## InSnMoO6 (indium tin molybdenum oxide) (space group P42nm, no. 102)
r2SCAN+U results
maximum spin moment within an atomic sphere: 0.56 Bohr magnetons
mean spin splitting ⟨ΔEs⟩ of the filled bands (topmost 1 eV): 0.054 eV
average spin splitting within 1 eV above the conduction band minimum: 0.098 eV
energy by which the best altermagnetic configuration is favored over the best non-altermagnetic one: 4.6 meV per magnetic atom

## NbRuIrCu intermetallic (space group Pmmm, no. 47)
SevenNet-l3i5 (machine-learned potential) results
remark: doubtful: it relaxed to a cell whose proportions differ from the given one's by over 8%
lowest optical phonon frequency at Γ (imaginary shown as negative): 87.28 1/cm

## Ba4Ta2O9(10-10) on a Te(10-10) substrate
r2SCAN+rVV10 with HSE06 band edges results
ΔEv (Ba4Ta2O9 relative to Te): -1.43 eV
ΔEc (Ba4Ta2O9 relative to Te): 3.75 eV

## Ba2CeBiO6 (barium cerium bismuth oxide) (space group R-3, no. 148)
r2SCAN results
Fermi-level density of states g(EF) in the presence of SOC: 0.42 per eV per atom

## geikielite (MgTiO3) (space group R-3), holes
HSE06 with spin–orbit coupling results
900 K Seebeck coefficient when doped to 1e+18 carriers per cubic centimeter: 899 uV/K
900 K Seebeck coefficient when doped to 1e+19 carriers per cubic centimeter: 701 uV/K
900 K Seebeck coefficient when doped to 1e+20 carriers per cubic centimeter: 502 uV/K
900 K Seebeck coefficient when doped to 1e+21 carriers per cubic centimeter: 304 uV/K

## Ag2Ga2Te3S (space group C2)
r2SCAN+rVV10 results
second-order elastic constant C46: -1.0 GPa

## anhydrite (calcium sulfate) (space group Cmcm, no. 63), Vac_Ca center, growth conditions giving the lowest defect formation energy
r2SCAN with HSE06 band edges results
remark: further charges may be stable
defect formation energy at the valence band maximum (q = -1): 4.35 eV
defect formation energy at the valence band maximum (q = -2): 6.96 eV

## glassy B–C–N (47 at.% B, 7 at.% C and 46 at.% N, ρ = 3.114 g/cm³)
r2SCAN+rVV10 results
remark: a learned potential made the glass; the glass is under strong stress
harmonic phonon specific heat at 100 K: 0.0884 J/(g K)
harmonic phonon specific heat at 150 K: 0.229 J/(g K)
harmonic phonon specific heat at 200 K: 0.406 J/(g K)
harmonic phonon specific heat at 250 K: 0.591 J/(g K)
harmonic phonon specific heat at 300 K: 0.768 J/(g K)
harmonic phonon specific heat at 400 K: 1.07 J/(g K)

## calcium hydroxide (space group P-3m1, no. 164)
optB88-vdW results
G_iso: 23.4 GPa
E_iso: 58.4 GPa
ν (polycrystalline): 0.250
c11: 107 GPa
c12: 34.2 GPa
c13: 13.5 GPa
experiment: shear modulus = 20.9 GPa (single crystal, Brillouin scattering), Young's modulus = 51.4 GPa (single crystal, Brillouin scattering), Poisson's ratio = 0.23 (single crystal, Brillouin scattering), C11 = 102.8 GPa (single crystal, Brillouin scattering), C12 = 32 GPa (portlandite, single crystal, Brillouin spectroscopy), C13 = 8.4 GPa (portlandite, single crystal, Brillouin spectroscopy)

## Ba3(VO)2(PO4)4 (space group P-1)
r2SCAN results
mh at 28° to the (100) plane normal: 3.5 m_e
mh* at 8° from [11−1]: 5.1 m_e
mh* at 4° from [011]: 18 m_e

## Li7NbO6 (lithium niobium oxide) (space group R3, no. 146)
r2SCAN results
nearest-neighbour bond length d(Li–O): 1.86 Å
nearest-neighbour bond length d(Nb–O): 1.98 Å

## TiNbCP (space group P63mc, no. 186)
r2SCAN results
magnitude of the Nb quadrupole coupling constant: 16.3 MHz
highest zero-field quadrupole resonance frequency of the Nb nuclei: 2.72 MHz
principal component of the electric field gradient at the carbon site: 0.32 ×10²¹ V/m²
(Vxx − Vyy)/Vzz at the C site: 0.00
principal component of the electric field gradient at the phosphorus site: -2.05 ×10²¹ V/m²
(Vxx − Vyy)/Vzz at the P site: 0.00

## zinc-blende gallium arsenide (space group F-43m, no. 216), nearest-neighbor Mg_Ga–Vac_As pair
HSE06 results
metastable (2+/1+) level relative to the valence band maximum: 0.34 eV
metastable (2+/1+) level's depth below the conduction band minimum: 1.01 eV
metastable (1+/0) level relative to the valence band maximum: 0.00 eV
metastable (1+/0) level's depth below the conduction band minimum: 1.35 eV

## ZrSi(010) grown on SrPd2(100)
r2SCAN+rVV10 results
work of separation: 3.01 J m-2
shortest nearest-neighbour distance across the interface: 2.48 Å
work function difference (ZrSi minus SrPd2): 0.70 eV

## ScAl5N6 (scandium aluminum nitride) (space group P3m1, no. 156), +3% biaxial strain in (0001), no Poisson relaxation
HSE06 results
theoretical min. direct gap: 4.322 eV

## Li6FeCl8 (space group I4/mmm)
HSE06 results
maximum absolute local magnetic moment on Fe (atomic-sphere integration): 3.62 Bohr magnetons

## KAu4In2 (space group I4/mcm)
r2SCAN results
E_f: -0.3 eV per atom

## Mn4GeSe2 (space group I4/mmm, no. 139)
r2SCANh results
cell volume per atom: 22 Å³ per atom

## MnIr6Al5 intermetallic (space group Cmmm, no. 65), (010) face, Ir2Al2-terminated, with MnIr2Al beneath
r2SCAN results
γ_surf: 2.3 J m-2

## La2MnRh2 intermetallic (space group Immm, no. 71)
r2SCAN results
magnitude of the Mn quadrupole coupling constant: 62.8 MHz
highest zero-field quadrupole resonance frequency of the Mn nuclei: 17.3 MHz
principal component of the electric field gradient at the rhodium site: 9.98 ×10²¹ V/m²
(Vxx − Vyy)/Vzz at the Rh site: 0.98

## MnTi3Se6 (manganese titanium selenide) (space group R-3, no. 148), (2-1-13) face
r2SCAN results
workfunction: 5.0 eV

## Y2NBi (space group P4/nmm), (100) surface, 11.3 Å film
r2SCAN+rVV10 results
γ_surf: 1.3 J m-2

## Mg6Bi2PN (space group Fm-3m, no. 225), hole carriers
HSE06 with spin–orbit coupling results
largest ratio of power factor to scattering time at 300 K with a thermopower of at least 100 μV/K in magnitude: 4.7 ×10¹⁰ W/(m K² s)
largest ratio of power factor to scattering time at 600 K with a thermopower of at least 100 μV/K in magnitude: 13 ×10¹⁰ W/(m K² s)

## yttrium borohydride (space group Fm-3c, no. 226), Si_B center, equilibrated with the crystal's decomposition phases
r2SCAN with HSE06 band edges results
formation energy ΔEf with the Fermi level at the center of the bandgap: 1.13 eV

## Cs4BaV6O18 (space group R3c)
r2SCAN results
energy above the hull (EAH): 0.0 meV/atom
cohesive energy Ec: 5.55 eV per atom
crystal density: 3.73 g/cm³

## Sr2BiFeO6 (strontium bismuth iron oxide) (space group I4/m, no. 87)
r2SCAN+U results
nearest-neighbour bond length d(Fe–O): 2.00 Å
nearest-neighbour bond length d(Bi–O): 2.09 Å
nearest-neighbour bond length d(Sr–O): 2.60 Å

## ZrFeAl5 intermetallic (space group P4/mmm, no. 123)
r2SCAN results
intraband plasma frequency: 3.51 eV
root-mean-square Fermi velocity: 4.25 ×10⁵ m/s
ρ·λ: 18.4 ×10⁻¹⁶ Ω m²
lowest plasma frequency ωp: 3.19 eV
maximum plasma frequency: 3.66 eV
resistivity–mean free path product along the best axis: 17.0 ×10⁻¹⁶ Ω m²

## Y2AuAl2 intermetallic (space group C2/m, no. 12)
r2SCAN results
Bader volume averaged over Y sites: 17.4 Å3
Bader volume averaged over Au sites: 34.7 Å3
Bader volume averaged over Al sites: 21.9 Å3

## C28H22Cd3O20P4 (space group P-1, no. 2)
r2SCAN+rVV10 results
modulus of rigidity (G): 11.7 GPa
E: 30.2 GPa
negative ratio of transverse to axial strain: 0.29
crystal density: 2.37 g/cm³
inverse volume compressibility: 12.0 GPa
A^U: 14

## diamond cubic Si (space group Fd-3m), Al on Si's site next to S on Si's site
HSE06 results
remark: at or just beyond a band edge in HSE06
(0/1-) level relative to the valence band maximum: 1.23 eV
(0/1-) level's depth below the conduction band minimum: -0.09 eV

## La3Pt4Ge2 (space group C2/m)
r2SCAN results
modulus of rigidity (G): 27.1 GPa
E: 75.0 GPa
negative ratio of transverse to axial strain: 0.38
crystal density: 10.8 g/cm³
inverse volume compressibility: 102 GPa
A^U: 0.53

## V2Ir3Ga intermetallic (space group P4/mmm, no. 123)
r2SCAN results
second-order elastic constant C11: 487 GPa
second-order elastic constant C12: 98.4 GPa
second-order elastic constant C13: 197 GPa
second-order elastic constant C33: 378 GPa
second-order elastic constant C44: 132 GPa
second-order elastic constant C66: 89.0 GPa